{"compound": "BaCr₂AsO₁₀", "space_group": "P-1, No. 2", "method": "r²SCAN", "theoretical minimum vertical gap between the valence and conduction bands [eV]": 2.88}
{"compound": "CsCu₂MoBr₈", "space_group": "C2/m, No. 12", "method": "r2SCAN+U+rVV10", "avg. Bader charge (Cs) [e]": 0.87, "avg. Bader charge (Cu) [e]": 0.79, "avg. Bader charge (Mo) [e]": 1.56, "avg. Bader charge (Br) [e]": -0.50}
{"compound": "Ni₈Al₂Sb", "space_group": "C2/m, No. 12", "method": "r²SCAN", "ε_1 at 633 nm": -7.3, "dielectric loss factor ε″ at 633 nm wavelength": 16}
{"compound": "CrRh₂Pb", "space_group": "I4/mmm, No. 139", "method": "TM", "reflectivity at 589 nm [%]": 64.50, "index of refraction n for 589 nm light": 3.657, "optical extinction coefficient at a wavelength of 589 nm": 4.417, "index of refraction n for 193 nm light": 1.672, "optical extinction coefficient at a wavelength of 193 nm": 1.994}
{"compound": "Na₅MoNO₄", "space_group": "Cmcm, No. 63", "system": "carbon-on-nitrogen substitution, 1-in-4 replacement", "method": "LDA", "M_tot per cell [μ_B]": 1}
{"compound": "Ag₂MgGeO₄", "space_group": "I-4, No. 82", "system": "silver-on-magnesium antisite defect", "method": "r2SCAN with HSE06 band edges", "Franck–Condon shift for hole capture at charge -1 [eV]": 0.38}
{"compound": "NaAuGe", "space_group": "Imm2", "system": "neutral Au vacancy, 24-atom cell", "method": "HSE06", "DOS within ~0.4 eV of E_F [states/eV per atom]": 0.236}
{"compound": "Gd₃(BO₃)S₃", "space_group": "P-1, No. 2", "method": "HSE06", "theoretical bandgap energy [eV]": 2.41}
{"compound": "Y₃In₃ZrSe₈", "space_group": "R-3m, No. 166", "method": "r2SCAN+rVV10", "avg. Bader charge (Y) [e]": 1.93, "avg. Bader charge (In) [e]": 0.68, "avg. Bader charge (Zr) [e]": 2.04, "avg. Bader charge (Se) [e]": -1.23}
{"compound": "Pb₂BiTaO₆", "space_group": "R-3, No. 148", "method": "r²SCAN", "average electron effective mass [mₑ]": 0.72}
{"compound": "rocksalt RbF", "space_group": "Fm-3m, No. 225", "method": "r2SCAN+D4", "theoretical bandgap energy [eV]": 6.40, "experimental value": "band gap 10.3 eV"}
{"compound": "LTO Nd₂NiO₄", "method": "r2SCAN+U shifted to the HSE06 gap", "n(0)": 2.11, "electronic dielectric constant": 4.47, "index of refraction n for 589 nm light": 2.16, "Δn (long-wavelength limit)": 0.100, "optical birefringence at 589 nm": 0.105, "Abbe value": 33}
{"compound": "Ca₂PtSi₂", "space_group": "C2/m, No. 12", "method": "r²SCAN", "abs. cross section per particle volume (small sphere in water, 400–700 nm) [μm²/μm³]": 16, "abs. cross section per particle volume (small sphere in water, 700–1350 nm) [μm²/μm³]": 9.0}
{"compound": "La₅CuBi₃", "space_group": "P6₃/mcm, No. 193", "method": "r2SCAN+rVV10", "principal component of the electric field gradient at the copper site [×10²¹ V/m²]": -1.13, "copper electric field gradient (EFG) asymmetry parameter": 0.00, "modulus of the copper nuclear quadrupole coupling e²Qq/h [MHz]": 6.01, "highest Cu NQR frequency [MHz]": 3.00, "principal component of the electric field gradient at the bismuth site [×10²¹ V/m²]": 10.1, "bismuth electric field gradient (EFG) asymmetry parameter": 0.96}
{"compound": "Fe6TlGe", "space_group": "P4/mmm", "method": "HISS", "remark": "doubtful: it relaxed to a cell whose proportions differ from the given one's by over 8%", "DOS within ~0.2 eV of E_F [states/eV per atom]": 0.333, "spin polarization around the Fermi energy [%]": -32.20, "largest atomic spin magnetic moment [μ_B]": 3.283}
{"compound": "Pt5Pd4", "space_group": "Immm", "system": "(010) surface, 16.5 Å film", "method": "r²SCAN", "DOS within ~0.2 eV of E_F [states/eV per atom]": 1.937}
{"compound": "InGa₂", "space_group": "C2/m, No. 12", "method": "HSE06", "theoretical bandgap energy [eV]": 0.00}
{"compound": "Ca₃Mn₂O₇", "space_group": "I4/mmm, No. 139", "method": "r2SCAN+U", "ab-plane effective electron mass [mₑ]": 0.28}
{"compound": "ziesite (Cu₂V₂O₇)", "system": "300 K", "method": "r²SCAN", "volumetric heat capacity at constant volume [MJ/(m³ K)]": 2.31}
{"compound": "Zn₀.₅Ni₀.₅WO₄", "space_group": "P2/c, No. 13", "system": "random substitutional alloy", "method": "r2SCAN+U", "mean nearest-neighbor Ni–O bond distance [angstrom]": 2.07, "mean nearest-neighbor Zn–O bond distance [angstrom]": 2.10}
{"compound": "Rb₂TlPuSe₄", "space_group": "P2/m, No. 10", "method": "r2SCAN+rVV10", "plasma frequency [eV]": 1.36, "RMS Fermi velocity [×10⁵ m/s]": 2.71, "bulk resistivity × electron mean free path [×10⁻¹⁶ Ω m²]": 82.3, "lowest plasma frequency ω_p [eV]": 0.46, "largest principal plasma frequency [eV]": 1.83, "ρλ product along the best axis [×10⁻¹⁶ Ω m²]": 46.2}
{"compound": "Li₂Au₂Ni", "space_group": "Pmmn, No. 59", "system": "SL with (m, n) = (2, 2)", "method": "LDA", "theoretical bandgap energy [eV]": 0.00}
{"compound": "La₂Au₆Al₃", "space_group": "R-3c, No. 167", "method": "r²SCAN", "bulk modulus K [GPa]": 112}
{"compound": "Gd₃ScS", "space_group": "Pm-3m, No. 221", "method": "HSE06", "magnetic moment per atom [μB per atom]": 4.95}